DFT results

## LaI3 (R-3c)
HSE06 results
computed bandgap: 3.80 eV
experiment: LaI3 (Cmcm): band gap 3.3 eV

## Sr₃Fe₂(SeO₃)₆ (R-3c, #167)
r2SCAN+U results
bulk/shear modulus ratio: 1.93
longitudinal wave speed c_L: 4.60 km s⁻¹
transverse elastic wave velocity v_t: 2.55 km s⁻¹
average sound velocity: 2.84 km s⁻¹
T_D: 341 K
glass limit of κ_lat: 0.88 W/mK

## InBN2 (P3m1)
PBEsol results
remark: doubtful: the cell is unstable against strain in DFT
elastic constant C11: 30.26 GPa
elastic constant C12: 330.5 GPa
elastic constant C13: 110.0 GPa
elastic constant C33: 562.9 GPa
elastic constant C44: 48.70 GPa

## layered α-LiAlO₂
r2SCAN results
density: 3.42 g cm⁻³
energy above the lowest-energy combination of other phases: -82 meV per atom
cohesive energy: 5.68 eV atom⁻¹
experiment: density 3.41 g/cm³ (α)